Experimentally, MnSe (F-43m) has a band gap of 3.4 eV (film). Calculations on manganese monoselenide (P-3m1) (biaxial ε_∥ = +1%, (0001) plane) with DFT-HSE06 yield a calculated direct band gap of 2.749 eV, a largest local magnetic moment (spin contribution) of 4.430 μB and a median optical transition energy of 6.325 eV.
With DFT-HSE06, we obtain for NbScY2O7 (Cmcm) a calculated direct band gap of 4.396 eV.
Calculations on InB5P6 (R3) with DFT-HSE06 yield a calculated direct band gap of 2.308 eV.
In the lab, La4Se3O4 (Amm2) shows a band gap of 1.89 eV (diffuse reflectance). With DFT-HSE06, we obtain for La4Se3O4 (Amm2) a calculated direct band gap of 2.264 eV.
With LMBJ, we obtain for ruthenium tetraoxide (C2/c) a calculated direct band gap of 2.952 eV.
With r²SCAN50, we obtain for ordered Si0.25Ge0.75 (R3m) (biaxial ε_∥ = +1.5%, (0001) plane) a calculated direct band gap of 2.797 eV, a strain energy of 6.713 meV/atom and a mean in-plane stress σ_∥ (positive = tensile) of 3.267 GPa.
With DFT-PBEsol, we obtain for Hg2CdMgTe4 (I-42m) a calculated direct band gap of 0.279 eV.
With DFT-PBEsol, we obtain for NbYS4 (C2/c) (remark: doubtful: the gap is so narrow that the bands may be crossed or inverted) a calculated direct band gap of 0.270 eV.